HSEsol run on brownmillerite-type Sr2Co2O5 (space group Ima2) finished: spin moment per Co atom = 2.91 Bohr magnetons, spin moment per O atom = 0.28 Bohr magnetons; vs experiment: ordered moment 3.12 μB (for Co, give or take 0.13, the larger of two, on the octahedral site, at 10 K, by neutron diffraction, on a powder)
hybrid DFT (HSE06) run on a-Al–O (40 at.% Al and 60 at.% O), O vacancy, arithmetic mean over sites (remark: this method missed its lab check; a learned potential made the glass; often inside a band) finished: vertical defect level above Ev, charge state -1 to -2 = 6.65 eV, vertical charge transition level below the CBM, charge -1 to -2 = -1.21 eV
DFT (PBEsol) run on Rb2PbSe2O8 (space group R-3m) finished: c13 = 22.86 GPa, c33 = 66.73 GPa, c44 = 18.05 GPa, Poisson's ratio (Voigt–Reuss–Hill average) = 0.305, longitudinal sound velocity vl (polycrystalline) = 3.431 km/s, transverse sound velocity vt of the polycrystalline aggregate = 1.818 km/s
SCAN run on MgSiO3 (space group R32), at p = 4 GPa finished: mean atomic volume = 8 A^3/atom; vs experiment: MgSiO3 (Pbca) at ambient pressure: volume 10.41 Å³/atom (diffraction)